formula; symmetry; case; lab value; theory; remark; result
tetragonal ordered GeTe₀.₈Se₀.₂; No. 139; electrons as charge carriers; -; r2SCAN + spin-orbit coupling; The undoped crystal's own electrons and holes change the coefficient by 10 μV/K or more up to 10¹⁹ per cm³ at 300 K, up to 10²⁰ at 600 K and up to 10²⁰ at 900 K, and the second set's often at heavier doping and lower temperature too. Those values, of which some even have their sign reversed, hang on the gap, and on giving electrons and holes the same relaxation time. r2SCAN usually makes a gap too narrow. HSE06 gives these bands a gap of 0.25 eV; "Seebeck coefficient α for a doping density of 1e+18/cm³ at 600 K 95 μV K⁻¹; Seebeck coefficient α for a doping density of 1e+20/cm³ at 600 K -183 μV K⁻¹; Seebeck coefficient α for a doping density of 1e+21/cm³ at 600 K -104 μV K⁻¹"
monoclinic Y₂HfO₅; No. 14; -; -; r2SCAN shifted to the HSE06 gap; -; "refractive index for 589 nm light polarised at an angle of 33° to the a-axis 1.99; refractive index along the b axis at 589 nm 2.00; refractive index at 48° from [001] at a wavelength of 589 nm 2.03"
Hf2Rh; Fd-3m; -; formation enthalpy -201 kJ/mol; r²SCAN; -; enthalpy of formation -0.64 eV atom⁻¹
ZrB12 on ZnO(0001); -; -; -; r2SCAN with HSE06 band edges; this method failed its lab check; "electron barrier height -0.95 eV; hole barrier height 3.45 eV"
triclinic C₈H₆ClN₃O; No. 2; -; -; r2SCAN+rVV10; -; effective mass of electrons 3.90 m₀
TmOI (001) [P4/nmm]/MgGeP₂ (001) [I4̄2d]; -; -; -; r2SCAN+rVV10; -; "work per unit area to separate the interface into two free surfaces 0.226 J m-2; closest atomic contact across the interface 3.48 angstrom; interface dipole potential -0.222 eV"
FeNiSb4; P21/c; (100) surface; -; r²SCAN; -; surface energy per unit area 0.65 J m-2
monoclinic Cu₂MgIn₂S₅; No. 8; -; -; r²SCAN; -; enthalpy of formation -0.82 eV atom⁻¹
orthorhombic La₃Mg₂Pd₂Si₄; No. 71; -; -; r²SCAN; -; "silicon 3p occupation number per atom 3.3; Si 3p-band center vs. E_F (occupied states) -2.37 eV"
monoclinic Y₂Ta₂C₃ (001) surface; No. 12; 16.3 Å thin film; -; GGA-PBEsol; -; mean density of states in a window of roughly ±0.2 eV centred on E_F 0.502 states/eV per atom
monoclinic CeAl₂PuO₆; No. 5; -; -; r2SCAN+U; -; volume 10.7 Å3/atom
tetragonal PtZnIn₄; No. 123; -; -; r²SCAN; -; "elastic shear modulus 30.1 GPa; Young modulus 79.4 GPa; transverse contraction ratio 0.32; theoretical density 8.92 g/cm3; bulk modulus of elasticity 71.9 GPa; A^U 0.11"
hexagonal Hf₃Nb₂Ge₃; No. 193; -; -; r²SCAN; -; "σ_abs/V for a small spherical nanoparticle in water at λ = 400–700 nm 13 μm²/μm³; σ_abs/V for a small spherical nanoparticle in water at λ = 700–1350 nm 4.4 μm²/μm³"
Zn; R-3m; -; Zn (P63/mmc): plasma energy 10.01 eV, plasma energy 10 eV; r2SCAN+SOC; -; "mean density of states in a window of roughly ±0.2 eV centred on E_F 0.225 states/eV per atom; average Fermi velocity 13.87 10⁵ m/s; direction-averaged Drude plasma frequency 9.290 eV; ħω_p,ab 8.874 eV; ω_p ∥ c 10.07 eV; ρ × λ (directional average) 8.963 10⁻¹⁶ Ω m²"
monoclinic HfO2; P21/c; N on O's site next to Sc on Hf's site; -; HSE06; N_O–Sc_Hf(+3) has rearranged away from the named sites; binding energy for (N_O–Sc_Hf)³⁺ formed from N_O⁴⁺ + Sc_Hf⁻ (positive means attraction) 1.46 eV
tetragonal CaSc₂Pt₃ (110) surface; No. 123; 9.2 Å thin film; -; r²SCAN; -; calculated bandgap 0.00 eV
orthorhombic BaSrHgSb₂; No. 36; -; -; r²SCAN; -; "lattice constant a 4.838 angstrom; unit cell dimension b 18.65 angstrom; unit-cell parameter c 7.880 angstrom; theoretical density 6.250 g/cm3; average nearest-neighbor distance 3.113 angstrom"
rhombohedral Y₃ZrP₄; No. 166; -; -; r²SCAN; -; enthalpy of formation -1.78 eV atom⁻¹
hexagonal Y₃Pd₅Ag; No. 193; -; -; r²SCAN; -; "electric field gradient V_zz at Y 3.61 ×10²¹ V/m²; quadrupole asymmetry parameter for yttrium 0.60; electric field gradient V_zz at Ag -1.53 ×10²¹ V/m²; quadrupole asymmetry parameter for silver 0.00"
amorphous Al₀.₈Hf₀.₂O₁.₆/1L WS₂ stack; -; -; -; r2SCAN with hybrid band edges; "a learned potential made the glass; this method failed its lab check"; "conduction band offset (Al₀.₈Hf₀.₂O₁.₆ relative to WS₂) 1.955 eV; valence band offset (hole barrier) 3.032 eV"
Na3Ca2MoO6; C2/m; -; -; r2SCAN+U; -; "E_above_hull 2 meV/atom; theoretical density 3.74 g/cm3"
tetragonal BiSO; No. 139; -; -; optB88-vdW; -; volume 19.7 Å3/atom
tetragonal BaCuTe₂; No. 129; (001) in-plane biaxial strain of +1%; -; r²SCAN; -; "lattice constant a 4.958 angstrom; unit-cell parameter c 10.25 angstrom; theoretical density 6.012 g/cm3; average nearest-neighbor distance 2.836 angstrom; minimum first-shell distance around Cu 2.552 angstrom; maximum distance from Cu to its first-shell neighbors 2.725 angstrom"
amorphous Al/P-doped SiO2 (10 cation % Al and 8 cation % P); -; -; -; r2SCAN+rVV10; "a learned potential made the glass; this method failed its lab check; its conductivities tend to be low"; "harmonic (Allen-Feldman) thermal conductivity at 100 K 0.466 W/m·K; harmonic (Allen-Feldman) thermal conductivity at 150 K 0.650 W/m·K; harmonic (Allen-Feldman) thermal conductivity at 200 K 0.779 W/m·K; harmonic (Allen-Feldman) thermal conductivity at 250 K 0.872 W/m·K; harmonic (Allen-Feldman) thermal conductivity at 400 K 1.04 W/m·K; harmonic (Allen-Feldman) thermal conductivity at 500 K 1.10 W/m·K"